DFT results

Ca2BiVO6 in Cmc2_1, #36 / r2SCAN meta-GGA / formation energy -2.70 eV/atom
Li3MnFe4O8 in P1, #1 / r2SCAN meta-GGA / formation energy -1.83 eV/atom
LuHgIn2 in P4/mmm, #123 / r2SCAN meta-GGA / formation energy -0.40 eV/atom
hexagonal Na3Bi in P6_3/mmc, #194 / r²SCAN+rVV10 / formation energy -0.49 eV/atom [experiment: formation enthalpy = -190.5 kJ/mol]
Ta2Te in P4/nmm, #129 / r²SCAN+D4 / formation energy -0.26 eV/atom
Ti2Ge3O10 in Pmn2_1, #31 / r2SCAN meta-GGA / formation energy -2.41 eV/atom
half-Heusler LuAuSn / r²SCAN+rVV10 / formation energy -0.89 eV/atom
Rb2CoO3 in C2/m, #12 / r²SCAN+U / formation energy -1.36 eV/atom
KI in Fd-3m / DFT (PBE) / formation energy -1.07 eV/atom [experiment: KI (Fm-3m): formation enthalpy = -327.9 kJ/mol (compiled standard enthalpy)]
LuAl in Pnma, #62 / r²SCAN+rVV10 / formation energy -0.39 eV/atom
Cd2Ga3CrO8 in R-3m, #166 / r²SCAN+U / formation energy -1.99 eV/atom
Ni2FeOsO6 in R3, #146 / r²SCAN+U / formation energy -1.34 eV/atom
CGe2Si5 in R3m, #160 / DFT-LDA / formation energy 0.27 eV/atom
Pd2ZnAl in P4/mmm, #123 / r2SCAN meta-GGA / formation energy -0.75 eV/atom
HfAu2Zn in Fm-3m, #225 / r2SCAN meta-GGA / formation energy -0.46 eV/atom
Li5Lu3V2O10 in P-1, #2 / r²SCAN+U+rVV10 / formation energy -2.88 eV/atom
K2NaAlP2 in Ibam, #72 / DFT (PBE) / formation energy -0.57 eV/atom
TiSiC2 in P3m1 / r2SCAN meta-GGA / formation energy -0.26 eV/atom
γ-TiAl in P4/mmm, #123 / DFT (PBE) / formation energy -0.41 eV/atom [experiment: formation enthalpy = -72.7 kJ/mol]
Cs2SiSe3 in C2/m, #12 / r2SCAN meta-GGA / formation energy -1.19 eV/atom
SrNi2BiP in I4mm, #107 / r2SCAN meta-GGA / formation energy -0.57 eV/atom
CuPtO2 in Pmna / DFT (PBE) / formation energy -0.49 eV/atom
In2TaCl6 in I4/mmm / r²SCAN+rVV10 / formation energy -1.35 eV/atom
CoMnNiS4 in Imma, #74 / MACE-MPA-0 (machine-learned potential) / formation energy -0.54 eV/atom